First-principles data

With r2SCAN meta-GGA, we obtain for K4UPu3O12 (space group Immm) a net moment of 0.5 μB per atom.
Calculations on KNaFeCl4 (space group P21) with r2SCAN+U+rVV10 yield an electron mass (along a) of 15 m_e and an electron mass (along b) of 26 m_e.
With DFT (PBEsol), we obtain for cubic LaMnO3 an energy of formation of -2.7 eV per atom. As measured, LaMnO3 (Pnma) has a formation enthalpy of -1425 kJ/mol, or -2.954 eV/atom (298.15 K, experimental standard enthalpy).
Calculations on Mg2SnSi2O8 (space group C2/m) with evGW0@r2SCAN yield a calculated smallest direct gap of 6.919 eV.
Calculations on LaSeF (space group P63/mmc) with r2SCAN meta-GGA yield a mean on site force constant (La) of 133 N/m, a mean on site force constant (Se) of 82 N/m and a mean on site force constant (F) of 83 N/m.
Calculations on BiMn7O12 (space group Cm) with r2SCAN meta-GGA yield an energy of formation of -2.0 eV per atom.
With HSE06+BSE, we obtain for ScGaAl2N4 (space group Cm) (-1% strain applied along the [001] axis) a refractive index at 589 nm with excitons of 2.425.
With r2SCAN meta-GGA, we obtain for Ca on BP(110) an interface energy of -1.67 J/m².
With OFR2, we obtain for SrCa2Au (space group P4/mmm) a density of states within about 0.4 eV of the Fermi level of 0.887 states/eV per atom.
Calculations on hexagonal BaTiSe3 with r2SCAN+rVV10 yield a calculated band gap of 0.0 eV. As measured, BaTiSe3 (P63/mmc) has a band gap of 0.2 eV (polarised FTIR transmission).
With HSE06 hybrid DFT, we obtain for the (001) surface of MgHgO2 (space group C2/c) (10.7 Å film) a surface energy of 0.3 J/m².
With HSE06 hybrid DFT, we obtain for Ga on Si's site next to Hf on Si's site in alpha-quartz SiO2 (space group P3221) (remark: Ga_Si–Hf_Si(+1) has rearranged away from the named sites; the host may rearrange around Ga_Si–Hf_Si(+1)) a binding energy (positive if they attract) (Fermi level at the valence band's top) of 0.39 eV.
Calculations on Ca2PtGa12 (space group P4/mmm) with r2SCAN meta-GGA yield a wavelength (dip in reflectance) of 690 nm and a reflectance (dip in reflectance) of 56 %.
Calculations on Ba2Rh4BiSb3 (space group P-4m2) with r2SCAN meta-GGA yield a reflectance (450 nm) of 36 %, a reflectance (550 nm) of 47 %, a reflectance (633 nm) of 48 % and a reflectance (650 nm) of 49 %.
Calculations on Ba3OSe2 (space group C2/c) with r2SCAN+rVV10 yield a mean phonon frequency (Ba) of 85 cm-1, a mean phonon frequency (O) of 312 cm-1 and a mean phonon frequency (Se) of 100 cm-1.
Calculations on Ba3SrTe4 (space group Cmmm) (evaluated at temperature T = 600 K) with r2SCAN+rVV10 yield a frequency below which heat is carried in 100 nm grains (50%) of 49 cm-1 and a frequency below which heat is carried in 100 nm grains (90%) of 81 cm-1.
With DFT-LDA, we obtain for Ti3Rh (space group Fm-3m) (remark: not the ground state) an energy of formation of -0.4 eV per atom.
Calculations on VPdPtAu (space group P4mm) with r2SCAN meta-GGA yield an elastic constant (C11) of 307 GPa, an elastic constant (C12) of 107 GPa, an elastic constant (C13) of 137 GPa, an elastic constant (C33) of 232 GPa, an elastic constant (C44) of 58.4 GPa and an elastic constant (C66) of 35.3 GPa.
With r2SCAN+D3(BJ), we obtain for an ultrathin sheet of KPb2C2O6F (space group P63/mmc) (2L) a cleavage energy of 0.6 J/m².
Calculations on Hf6RhSe2 (space group P-62m) with r2SCAN meta-GGA yield an interband ε2 (3 eV) of 15 and an interband ε2 (5 eV) of 11.
Calculations on CdGa4As4Se (space group R3m) with r2SCAN meta-GGA yield a shear modulus of 38.3 GPa, a Young's modulus of 96.5 GPa, a Poisson ratio of 0.26, a density of 5.37 g/cm³, a hydrostatic bulk modulus of 67.1 GPa and a universal anisotropy index of 0.56.
Calculations on the (001) Al2GeO5 surface (space group Cmcm) (thickness t = 4.7 Å) with vdW-DF3-opt2 (remark: doubtful: it includes the strain energy of another functional's geometry) yield a surface energy of 1.9 J/m².
Calculations on Hf2TiN3 (space group I4/mmm) with r2SCAN meta-GGA yield a nearest neighbours (Hf–N) of 2.13 Å and a nearest neighbours (Ti–N) of 2.22 Å.
With HSE06 hybrid DFT, we obtain for AgCuGeSe3 (space group Cc) a calculated least direct gap of 0.57 eV, a density of 5.59 g/cm³ and an energy above competing phases of 10 meV/atom.